| Formula | Symmetry | System | Theory | Remark | Result | measured |
|---|---|---|---|---|---|---|
| RuRhPt4 | P4/mmm | - | r²SCAN | - | sizes of spin moments (with spin-orbit coupling, Rh) 0.97 μB | - |
| berthierite (FeSb2S4) | - | - | PBE0 | - | volume 23.0 Å³ per atom | volume 21.77 Å³/atom (diffraction) |
| ordered Ga0.25Al0.75P | P-43m, #215 | - | r²SCAN | - | bulk over shear modulus 1.70; longitudinal sound speed 7.59 km/s; transverse sound speed 4.36 km/s; mean sound speed 4.84 km/s; Debye temperature 527 K; minimum lattice thermal conductivity 1.2 W/(m K) | - |
| MnPd6Ag5 | Cmmm, #65 | - | r²SCAN | - | nearest neighbours (Mn–Pd) 2.75 Å; nearest neighbours (Pd–Ag) 2.76 Å | - |
| YSc3O6 | Ia-3, #206 | 600 K | r²SCAN | - | frequency below which heat is carried (50%) 71 cm-1; frequency below which heat is carried (90%) 157 cm-1 | - |
| K2AgInF6 | R-3, #148 | - | r2SCAN + SOC | - | valence spin splitting 0.00 meV; valence spin splitting coefficient α 0.00 eV Å; conduction spin splitting 0.00 meV; conduction spin splitting coefficient α 0.00 eV Å | - |
| ZrNiAuSi2 | I-4m2, #119 | - | vdW-DF | - | density of states within about 0.4 eV of the Fermi level 0.386 states/eV per atom | - |
| HfGeTe4 | Cmc21, #36 | holes | HSE06 + SOC | - | Seebeck coefficient at 600 K (doping 1e+18 per cm³) 467 μV/K; Seebeck coefficient at 600 K (doping 1e+19 per cm³) 282 μV/K; Seebeck coefficient at 600 K (doping 1e+20 per cm³) 131 μV/K; Seebeck coefficient at 600 K (doping 1e+21 per cm³) 55 μV/K | - |
| C8H14O12Sr2 | P21/c, #14 | - | r2SCAN+rVV10 | - | volume 9.3 Å³ per atom | - |
| Nb4ZrFe5 | P4/mmm | at 6 GPa | HSE | - | theoretical band gap 0.00 eV | - |
| BaYAu2Ge2 | P-3m1, #164 | - | r²SCAN | - | elastic constant (C11) 143 GPa; elastic constant (C12) 46.6 GPa; elastic constant (C13) 54.0 GPa; elastic constant (C33) 69.8 GPa; elastic constant (C44) 30.7 GPa; elastic constant (C14) 7.0 GPa | - |
| Cd(0001)/Li3PO4(010) interface | - | - | r2SCAN+rVV10 with HSE06 band edges | - | electron barrier 4.19 eV | - |
| BaSbO3 | C2/m, #12 | - | r2SCAN shifted to the HSE06 gap | - | refractive index at long wavelengths 2.35; electronic permittivity 5.53; refractive index at 589 nm 2.63; birefringence at long wavelengths 0.017; birefringence at 589 nm 0.028; onset of direct absorption at 1 per μm 2.71 eV | - |
| Sr3Rh3P2 | Pnma, #62 | - | r²SCAN | - | plasma frequency 1.85 eV; rms Fermi velocity 2.65 ×10⁵ m/s; resistivity times mean free path 42.8 ×10⁻¹⁶ Ω m²; lowest plasma frequency 1.45 eV; highest plasma frequency 2.43 eV; resistivity times mean free path along best axis 27.7 ×10⁻¹⁶ Ω m² | - |
| Ba2ZrS4 | I4/mmm, #139 | Ba_i | r2SCAN+rVV10 with HSE06 band edges | further charges may be stable; The perfect crystal gains by a distortion that a defect or a carrier set off in another calculation, so it is probably unstable at 0 K, and these numbers are for the undistorted form | transition level above valence band (+2/+1) 1.34 eV; transition level below conduction band (+2/+1) 0.01 eV; transition level above valence band (+1/0) 1.35 eV; transition level below conduction band (+1/0) 0.00 eV | - |
| antifluorite diberyllium carbide | - | P_C | r2SCAN with HSE06 band edges | - | transition level above valence band (+1/0) 1.89 eV; transition level below conduction band (+1/0) 0.02 eV | - |
| tetragonal CoPt(001) covered by cubic TmAu(100) | - | - | r2SCAN+rVV10 | - | work of separation 4.35 J/m²; shortest distance across 2.56 Å; contact potential -1.79 eV | - |
| monoclinic diarsenic triselenide | - | Cu_i | DD-RSH-CAM | - | transition level above valence band (+2/+1) 0.28 eV; transition level below conduction band (+2/+1) 1.96 eV; transition level above valence band (+1/-1) 1.89 eV; transition level below conduction band (+1/-1) 0.36 eV | - |
| W4Ag | I4/mmm | - | MACE-MPA-0 (machine-learned potential) | - | bulk modulus 222 GPa | - |
| AgSn4Te5 | I4/mmm, #139 | - | r2SCAN+rVV10 | - | colour CIELAB (L*) 87; colour CIELAB (a*) 0.00; colour CIELAB (b*) 1; colour CIELAB (C*) 1 | - |
| Mn2Cu | P-1, #2 | - | r²SCAN | - | electrons per atom (filled shells, Mn 3d) 5.6; band centre from the Fermi level (filled shells, Mn 3d) -3.26 eV; electrons per atom (filled shells, Cu 3d) 9.7; band centre from the Fermi level (filled shells, Cu 3d) -3.29 eV | - |
| Ba2VN3 | Cmce, #64 | Ni_V | HSE | - | transition level above valence band (-1/-2) 1.73 eV; transition level below conduction band (-1/-2) 0.67 eV; transition level above valence band (-2/-3) 1.98 eV; transition level below conduction band (-2/-3) 0.42 eV | - |
| KFe2O4(O2) | P-1, #2 | - | HSE | - | theoretical least direct gap 1.96 eV | - |
| Y3Mg3RhPtCu(10-10) surface | P-6, #174 | outermost layer YMgCu, subsurface Mg and Rh and, on the other side, outermost layer Mg, subsurface Pt | r²SCAN | - | mean surface energy 1.14 J/m²; mean tensile surface stress averaged over directions 0.6 N/m | - |
| wurtzite magnesium telluride | P63mc, #186 | - | r2SCAN-L | - | lattice constant a 4.560 Å; lattice constant c 7.406 Å | a = 4.529, c = 7.345 Å (wurtzite) |
| CaLaPt5Ge2 | P4/mmm | - | r²SCAN | - | interband ε2 (0.5 eV) 64; interband ε2 (0.75 eV) 36; interband ε2 (1 eV) 26; interband ε2 (1.25 eV) 33; interband ε2 (1.5 eV) 42; interband ε2 (2 eV) 27 | - |
| FrRbAg2Te2 | P-3m1, #164 | - | HISS | - | lowest optical phonon at the zone centre (negative if imaginary) 34.13 cm⁻¹ | - |
| As3Cl7 | P-1, #2 | - | the Bethe-Salpeter equation (on r2SCAN's bands) | - | binding energy of the lowest singlet exciton by the Bethe-Salpeter equation 1.759 eV; separation of the lowest singlet from the first that isn't dark 429 meV; height of the lowest singlet exciton above the lowest triplet 1407.6 meV | - |
| ZrAs2O7 (zirconium pyroarsenate) | C2/c, #15 | 600 K | r²SCAN | - | frequency below which heat is carried in 100 nm grains (50%) 64 cm-1; frequency below which heat is carried in 100 nm grains (90%) 303 cm-1 | - |
| Re3Fe2Co3 | Pm, #6 | - | HSE | - | net magnetic moment 0.59 μB per atom | - |
| Sr3ZnIn3 | C2/m, #12 | - | r²SCAN | - | elastic constant (C11) 51.1 GPa; elastic constant (C12) 27.7 GPa; elastic constant (C13) 19.4 GPa; elastic constant (C22) 43.9 GPa; elastic constant (C23) 26.9 GPa; elastic constant (C33) 58.4 GPa | - |
| Ga3As2P | Cmc21 | - | HSE06+D3 | - | net magnetic moment 0.00 μB per atom | - |